First-principles data

formula	space group	system	theory	remark	result	measured
Fr2SiCl6	Fm-3m	-	r²SCAN + spin-orbit coupling	-	valence-band split-off energy 0.068 eV; spin-orbit-induced spin splitting in the valence band 0.00 meV; valence-band spin-splitting coefficient α 0.00 eV Å; energy separation of the spin-split conduction bands 0.00 meV; SOC-induced spin-splitting parameter α (conduction band) 0.00 eV Å	-
Ti3NiPt2	Cmmm	-	r2SCAN meta-GGA	-	mean Bader charge on titanium atoms 1.33 e; mean Bader charge on nickel atoms -0.73 e; mean Bader charge on platinum atoms -1.63 e	-
C5H4ClNO3S	P2_1/c	-	HSE06 hybrid DFT	-	calculated E_g (direct) 4.37 eV; calculated E_gap with SO coupling 4.28 eV	-
vanadium monoselenide	P6_3/mmc	-	r2SCAN meta-GGA	-	magnetic moment 0.00 Bohr magnetons per atom	-
La2YO3	P-3m1	(0001) in-plane biaxial strain of -2.4%	r2SCAN meta-GGA	-	lowest zone-centre optic mode frequency (negative when imaginary) 99.35 cm^-1	-
Co2Ag3Al3	P4/mmm	-	HSE06 hybrid DFT	doubtful	volume 15.1 Å^3/atom	-
Tl3InTe4	I-42m	-	HSE06 hybrid DFT	-	calculated E_gap 0.34 eV	-
K4PuO6	R-3c	-	r2SCAN meta-GGA	-	convex hull distance ΔE_hull 71 meV atom⁻¹; cohesive energy 4.15 eV atom⁻¹; volumetric mass density 4.11 g cm⁻³; formation energy with SOC -2.084 eV atom⁻¹	-
Mn2FeBe	Imm2	(010) facet	r2SCAN meta-GGA	-	E_vac − E_F 4.29 eV	-
L10 iron palladium	-	two-up, one-down spin sequence	DFT-LDA	-	magnetic moment 0.50 Bohr magnetons per atom	Fe0.5Pd0.5 (alloy, Fm-3m): saturation moment per atom 1.604 μB
NiCuIn3	Imma	-	r2SCAN meta-GGA	-	Im ε_inter at ħω = 0.5 eV 78; Im ε_inter at ħω = 0.75 eV 44; Im ε_inter at ħω = 1 eV 37; Im ε_inter at ħω = 1.25 eV 36; Im ε_inter at ħω = 1.5 eV 30; Im ε_inter at ħω = 2 eV 20	-
Sc3Fe4Ge4	Immm	-	r²SCAN, with independent particles	-	extinction coefficient k of the film at 365 nm 2.29; film refractive index at 365 nm 2.66	-